First-principles data

Mg₂Cu in Fddd; r²SCAN; mean atomic volume: 17.6 Å3/atom; vs lab value: volume 18.22 Å³/atom (diffraction)
thorium nitride iodide in P4/nmm; r2SCAN+rVV10; mean atomic volume: 26.1 Å3/atom
Ti₆AlGa₂N₃ in C2/c; r²SCAN; mean atomic volume: 13.0 Å3/atom
beta-HgS in F-43m, +1% biaxial strain in the (001) plane; GGA-PBEsol; mean atomic volume: 25.6 Å3/atom; vs lab value: unstrained HgS (F-43m): volume 25.05 Å³/atom (diffraction)
ZrNb₇ in R-3m; r²SCAN; mean atomic volume: 18.6 Å3/atom
Si₂CGe in R3m; PET-OMAD-S (machine-learned potential); mean atomic volume: 15.0 Å3/atom
AgTaSb₂S₆ in Pmc2₁; r2SCAN+rVV10; mean atomic volume: 23.1 Å3/atom
RuPd3Al4 in P4/mmm; r²SCAN; mean atomic volume: 13.9 Å3/atom
ZrTi₂O₅ in C2/m; r2SCAN+U; mean atomic volume: 12.5 Å3/atom
BaCaZr2O6 in Imm2; SevenNet-l3i5+D3(BJ) (machine-learned potential); mean atomic volume: 14.2 Å3/atom
CoPdAs₆ in C2/m; r²SCAN; mean atomic volume: 18.8 Å3/atom
Ag2CdSnSeS3 in Pc; r²SCAN; mean atomic volume: 25.4 Å3/atom